DFT results

[PBEsol] GaIn4As3Bi2 (R3m), in the GaIn4As3Sb2 lattice (remark: without LO-TO splitting): highest zone-center phonon frequency = 246 cm⁻¹
[r2SCAN+rVV10] ZnGaAlTe2Se2 (C2): formation energy = -0.66 eV per atom
[r2SCAN+D4] ordered Ga0.5Al0.5P0.25As0.75 (Fmm2), +1.5% isotropic strain within the (001) plane: static dielectric constant = 11.5
[r2SCAN] Mo9Ge (P4/mmm): net magnetic moment = 0.00 μB per atom
[r2SCAN+rVV10] PbSiC2 (Pmm2), at 1 GPa: volume = 15.4 Å³ per atom
[r2SCAN+rVV10] Cu2CdGeTe3S (Cm): theoretical least direct gap = 0.26 eV, theoretical band gap with spin-orbit coupling = 0.13 eV
[r2SCAN+rVV10 and r2SCAN] C5H12CdCl3N (Cc): electron Frohlich coupling = 2.99, electron polaron binding = 86 meV, electron polaron mass = 1.7 m_e, hole Frohlich coupling = 5.00, hole polaron binding = 147 meV, mean longitudinal polar phonon = 28 meV
[r2SCAN+rVV10] a-(SnO2)0.641(ZnO)0.254(In2O3)0.105 (remark: a learned potential made the glass): density = 6.44 g/cm³
[rev-vdW-DF2] ordered Ga0.625Al0.375Te0.375Se0.625 (P3m1), at p = 0.5 GPa: volume = 26.7 Å³ per atom
[r2SCAN+rVV10] F-43m InSb(110) on P21/m Bi2In4S9(001): work of separation = 0.50 J/m², shortest distance across = 2.48 Å, interface dipole = -0.55 eV
[r2SCAN] MgTa3S6 (P6322) (remark: metallic, and in good metals electrons carry most of the heat): bulk over shear modulus = 1.51, longitudinal sound speed = 4.73 km/s, transverse sound speed = 2.80 km/s, mean sound speed = 3.11 km/s, Debye temperature = 348 K, minimum lattice thermal conductivity = 0.81 W/(m K)
[DD-RSH-CAM] ilmenite-type CaSnO3, (0001) in-plane biaxial strain of +2%, no out-of-plane cell relaxation: theoretical band gap = 5.96 eV [expt.: unstrained CaSnO3 (R-3): band gap = 4.4 eV (powder, optical absorption)]
[r2SCAN] PbCd6S3Se4 (R3m): lattice constant a = 3.999 Å, lattice constant c = 68.77 Å, density = 6.765 g/cm³, mean distance to the nearest neighbour = 2.804 Å
[r2SCAN] AgAl4 (I4/m): colour CIELAB (L*) = 90, colour CIELAB (a*) = 0.00, colour CIELAB (b*) = -3, colour CIELAB (C*) = 3
[r2SCAN] α-quartz-type AlPO4: mean Bader charge (Al) = 2.60 e, mean Bader charge (P) = 3.94 e, mean Bader charge (O) = -1.64 e
[r2SCAN] Ag5ZnAl6 (C2/m): resistivity times mean free path along worst axis = 14.7 ×10⁻¹⁶ Ω m²
[r2SCAN] La2AuIn8 (P4/mmm): shear modulus = 26.4 GPa, Young's modulus = 68.9 GPa, Poisson ratio = 0.30, density = 8.04 g/cm³, hydrostatic bulk modulus = 58.3 GPa, universal anisotropy index = 0.12
[r2SCAN with HSE06 band edges] Na2BeB2O5 (C2/c), interstitial oxygen: emission width at 300 K (hole capture at charge -2) = 0.71 eV
[r2SCAN] lithium niobate-type ZnGeO3, calculated at 300 K: frequency below which heat is carried (50%) = 77 cm-1, frequency below which heat is carried (90%) = 239 cm-1
[r2SCAN with spin–orbit coupling] HoAgPb (P63mc), holes (remark: The undoped crystal's own electrons and holes change the coefficient by 10 μV/K or more up to 10²⁰ per cm³ at 300 K, up to 10²¹ at 600 K and up to 10²¹ at 900 K, and the second set's often at heavier doping and lower temperature too. Those values, of which some even have their sign reversed, hang on the overlap, and on giving electrons and holes the same relaxation time. r2SCAN can close a real gap): highest power factor over relaxation time (300 K) = 0.54 ×10¹⁰ W/(m K² s), highest power factor over relaxation time (600 K) = 1.4 ×10¹⁰ W/(m K² s), highest power factor over relaxation time (900 K) = 2.2 ×10¹⁰ W/(m K² s)
[r2SCAN] Mo2NiRh6 (C2/m): mean Bader charge (Mo) = 1.00 e, mean Bader charge (Ni) = -0.03 e, mean Bader charge (Rh) = -0.33 e
[r2SCAN+U+rVV10] MnO2 (R-3m): quadrupole coupling size (O) = 2.17 MHz, highest NQR line (O) = 0.650 MHz
[r2SCAN] CaNi4Zn (Cmmm): net magnetic moment = 0.00 μB per atom
[r2SCAN with hybrid band edges] GaN/Y2O3 interface (remark: a learned potential made the glass; this method failed a lab check: barrier for electrons): electron barrier = 1.429 eV
[r2SCAN] NiRh2Cu (P4mm): site moments (Ni) = 0.76 μB
[r2SCAN+rVV10] interface between Co(0001) and ZrO2(101) (tetragonal zirconia structure): spacing = 1.75 Å
[PBEsol+DMFT at 600 K with a fixed double counting, paramagnetic] Nb5Se8 (C2/m): paramagnet's gap by DMFT = 0.0 eV, mass enhancement by DMFT = 1.30, electronic heat capacity coefficient γ by DMFT, per formula unit = 11.6 mJ/(mol K²), instantaneous local moment by DMFT = 1.832 μB, lasting local moment by DMFT = 0.59 μB
[r2SCAN] Co4Sc3Cr2V3O16 (P2): density = 4.81 g/cm³, energy above competing phases = 41 meV/atom, cohesive energy = 5.99 eV/atom
[r2SCAN] Mg4Pd3In8 (P-4m2): plasma frequency = 6.01 eV, rms Fermi velocity = 9.06 ×10⁵ m/s, resistivity times mean free path = 13.3 ×10⁻¹⁶ Ω m², lowest plasma frequency = 5.30 eV, highest plasma frequency = 6.33 eV, resistivity times mean free path along best axis = 12.1 ×10⁻¹⁶ Ω m²
[MS0] Hf4Mn (I4/m): density of states within about 0.4 eV of the Fermi level = 0.929 states/eV per atom
[r2SCAN+U] Ca2CoReO6 (P21/c): largest atomic moment = 2.57 μB, magnetisation = 0.20 T, lead of parallel spins over the best other order = 31 meV per magnetic atom
[r2SCAN] La4Ni2Ag3 (P2/m): states at the Fermi level per eV per atom of its element (La 5d) = 1.06, states at the Fermi level per eV per atom of its element (La 4f) = 0.11, states at the Fermi level per eV per atom of its element (Ni 3d) = 0.35, states at the Fermi level per eV per atom of its element (Ag 4d) = 0.055